Task: estimate the r²SCAN result for tetragonal Mo₄V₃Nb (P4/mmm).
Answer: calculated band gap Eg 0.00 eV

Task: estimate the r²SCAN result for tetragonal Sn₂GaCoTe (P4/mmm).
Answer: calculated band gap Eg 0.00 eV

Q: What does HSE give for rhombohedral PtBi₂SrO₆ (R3)?
A: The calculated band gap Eg is 2.60 eV.

Task: estimate the HSE result for triclinic TiIn₂FeO₆ (P1).
Answer: calculated band gap Eg 1.87 eV

Q: What does r²SCAN give for monoclinic Nb₂Ta₄C₃As₃ (C2/c)?
A: The calculated band gap Eg is 0.00 eV.

Q: What does LAK give for rhombohedral In₈PAs₆Sb (R3m)?
A: The calculated band gap Eg is 0.00 eV.

Q: What does r²SCAN give for rhombohedral Ni₆V₇ (R3̄m)?
A: The calculated band gap Eg is 0.00 eV.

Q: What does HSE give for orthorhombic InEu₂SbO₇ (Imma)?
A: The calculated band gap Eg is 2.62 eV.

Q: What does r²SCAN give for monoclinic ZnCoCa (Cm)?
A: The calculated band gap Eg is 0.00 eV.

Task: estimate the r2SCAN+rVV10 result for monoclinic NiTa₂Ge(100) (P2₁/m) (9.6 Å film).
Answer: calculated band gap Eg 0.00 eV

Task: estimate the GGA-PBEsol result for cubic GaHf₄O₈ (F4̄3m).
Answer: calculated band gap Eg 0.00 eV

Task: estimate the r²SCAN result for tetragonal NpLa₃O₄Cl₄ (P4mm).
Answer: calculated band gap Eg 0.99 eV

Q: What does HSE give for monoclinic V₃SnO₉ (Cc)?
A: The calculated band gap Eg is 1.79 eV.

Q: What does GGA-PBEsol give for trigonal KRb₂At₃(112̄0) (P3̄m1) (5.2 Å film)?
A: The calculated band gap Eg is 3.20 eV.

Task: estimate the r²SCAN result for triclinic RbGa₄O₄H₃F₈ (P1) (no spin).
Answer: calculated band gap Eg 3.67 eV

Q: What does HSE give for orthorhombic AuRbP (Cmce)?
A: The calculated band gap Eg is 1.28 eV.

Q: What does GW (G0W0@r2SCAN) give for tetragonal BiLaOSe₂ (P4/nmm)?
A: The calculated band gap Eg is 1.18 eV.

Q: What does HSE06+D3 give for cubic germane (I4̄3m)?
A: The calculated band gap Eg is 7.60 eV.

Task: estimate the HSE result for SrCdO2 (R-3m).
Answer: calculated band gap Eg 3.22 eV

As measured, WO3 (hexagonal, P6/mmm) has a band gap of 2.74 eV (nanostructure, UV-vis diffuse reflectance).
Q: What does HSE give for hexagonal tungsten trioxide (P6/mmm)?
A: The calculated band gap Eg is 1.75 eV.

Q: What does r2SCAN+U give for orthorhombic WK₃O₅ (Cmc2₁)?
A: The calculated band gap Eg is 1.66 eV.

Q: What does r²SCAN give for orthorhombic Ag₂Mg₁₀Sr (Fmmm)?
A: The calculated band gap Eg is 0.00 eV.

Q: What does r²SCAN give for hexagonal CuCa₂Ge₃ (P6/mmm)?
A: The calculated band gap Eg is 0.00 eV.

Task: estimate the r²SCAN result for V3Cr3Mn2 (Pmmm).
Answer: calculated band gap Eg 0.00 eV